Computed values

| Crystal | Space group | Theory | Remark | E_f [eV atom⁻¹] | experiment |
|---|---|---|---|---|---|
| Sn3SrTe3Se | Amm2 | WC | doubtful: it includes the strain energy of another functional's geometry | -0.66 | - |
| In2Co3 | R-3m | r²SCAN | - | 0.11 | - |
| pyrite-type SnO2 | Pa-3 | DFT-LDA | doubtful: it includes the strain energy of another functional's geometry | -1.91 | SnO2 (rutile, P42/mnm): formation enthalpy = -138.8 kcal/mol |
| Fe3(PO4)(OH)6·3H2O | R3m | r2SCAN+U+rVV10 | - | -1.40 | - |
| ScCo4Ru | F-43m | r²SCAN | - | -0.14 | - |
| Ru4W | I4/m | GGA-PBEsol | - | 0.06 | - |
| TaHf3N4 | P-6m2 | HSE | - | -1.58 | - |
| Co3Ru7 | P-6m2 | GAM | doubtful: it includes the strain energy of another functional's geometry | 0.14 | - |
| Ra4AsP3H4 | R3m | r2SCAN+D3(BJ) | doubtful: it includes the strain energy of another functional's geometry | -0.83 | - |
| Zn8Pd3La3 | Immm | r²SCAN | - | -0.53 | - |
| HgCr2S4 (mercury chromium sulfide) | Fd-3m | OFR2 | - | -0.72 | - |
| cubic rubidium tetrahydroborate | F-43m | RPBE | - | -0.37 | RbBH4 (Fm-3m): formation enthalpy = -246 kJ/mol (298 K) |
| FrAsTeO6 | P312 | r²SCAN | - | -1.38 | - |
| NiTl2Cl5 | P4/mmm | r2SCAN+U+rVV10 | - | -0.91 | - |
| Cs3Rb5Se4 | Pm | HSE | - | -1.13 | - |
| C12H12N2O4S2 | C2/c | r2SCAN+rVV10 | - | -0.25 | - |
| AuMgCa | Pnma | r²SCAN | - | -0.69 | - |
| BiCd2Mg2Li4Sb3 | Fmm2 | PET-MAD-S 1.6 (machine-learned potential) | - | -0.56 | - |
| InRu2Sc | Cm | r²SCAN | - | -0.30 | - |
| Ba6Si2Sb | Immm | r²SCAN | - | -0.61 | - |
| TlAgTe | Cmcm | vdW-DF3-opt2 | doubtful: it includes the strain energy of another functional's geometry | -0.16 | TlAgTe (Pnma): formation enthalpy = -63.59 kJ/mol, or -0.2197 eV/atom (298 K, EMF) |
| Zn4PbS3Se2 | R3m | r²SCAN | - | -0.79 | - |
| Zr3VSe6 | R-3 | r²SCAN | - | -1.48 | - |
| IrFe14Ge | Cmmm | r²SCAN | - | -0.05 | - |